We ran r²SCAN+rVV10 on MnMo2Se4S2 (space group No. 9) and found that its elastic constant (C46) is -3.9 GPa.

When CdAlCl4 (space group No. 2) is calculated with r²SCAN+rVV10, the mean phonon frequency (Cd) is 82 cm-1, the mean phonon frequency (Al) is 363 cm-1 and the mean phonon frequency (Cl) is 172 cm-1.

We ran r²SCAN+rVV10 on La2Pd4Pt2In (space group No. 12) and found that its density of states within about 0.2 eV of the Fermi level is 0.395 states/eV per atom.

When Cs2LiPuCl6 (space group No. 225) is calculated with r²SCAN+rVV10 shifted to the HSE06 gap, the onset of direct absorption at 10 per μm is 6.19 eV, the direct absorption at 589 nm is 0.00 per μm and the efficiency of an ideal solar cell 0.5 μm thick by direct absorption is 0.0 %.

When GaAsO4 (space group C2221) is calculated with r2SCAN, the isochoric specific heat at 298 K is 0.505 J/(g K).

When huntite-type dysprosium aluminoborate is calculated with r2SCAN, the nearest neighbours (B–O) is 1.37 Å, the nearest neighbours (Al–O) is 1.86 Å and the nearest neighbours (Dy–O) is 2.32 Å.

When the (100) Heusler Ru2CrSn surface (top layer half a layer of Ru, then CrSn) is calculated with r2SCAN, the outer atoms move out from slab middle (Ru) is -0.26 Å.

When GaAlSb2 (space group P-4m2) is calculated with HSE06 with spin-orbit coupling where it matters, at 300 K, the density-of-states mass of the electrons in HSE06 is 0.24 mₑ.

Experimentally, BaBiSe3 (P212121) has a band gap of 0.9 eV (orthorhombic BaBiSe3 type, powder, 300 K, diffuse reflectance). When BaBiSe3 (space group No. 19) is calculated with HSE06, the computed band gap is 1.2 eV.

When PdSn2 (space group No. 58) is calculated with WC, the density of states within about 0.2 eV of the Fermi level is 0.435 states/eV per atom.

When Tl3Sb2AsTe6 (space group No. 12) is calculated with r²SCAN+rVV10 shifted to the HSE06 gap, the refractive index at long wavelengths is 5.56, the electronic permittivity is 30.9, the refractive index at 589 nm is 5.82, the birefringence at long wavelengths is 0.178, the birefringence at 589 nm is 0.195 and the onset of direct absorption at 1 per μm is 0.86 eV.

We ran PET-OMat-S (machine-learned potential) on In4Al3Sb3As4 (space group R3m) (on the lattice of In4Ga3Sb3As4) and found that its lowest optical phonon at the zone centre (negative if imaginary) is 24.02 cm⁻¹.

When Na3Ba7Pt2 (space group No. 65) is calculated with r2SCAN, the states at the Fermi level is 0.69 per eV per atom.

When CB electrons in Cs3ZnCl5 (space group No. 140) is calculated with r²SCAN + SOC, the Seebeck coefficient at 300 K (doping 1e+18 per cm³) is -393 μV/K, the Seebeck coefficient at 300 K (doping 1e+19 per cm³) is -204 μV/K and the Seebeck coefficient at 300 K (doping 1e+20 per cm³) is -64 μV/K.

When Na2ZrSb2Se6 (space group No. 12) is calculated with r²SCAN+rVV10, the field gradient Vzz (Na) is 0.183 ×10²¹ V/m², the field gradient's asymmetry (Na) is 0.40, the quadrupole coupling size (Na) is 0.460 MHz, the highest NQR line (Na) is 0.236 MHz, the field gradient Vzz (Zr) is -3.22 ×10²¹ V/m² and the field gradient's asymmetry (Zr) is 0.17.

When Cs6Sn2O7 (space group No. 14) is calculated with r2SCAN, the density is 4.93 g/cm³, the energy above competing phases is 15 meV/atom and the cohesive energy is 3.69 eV/atom.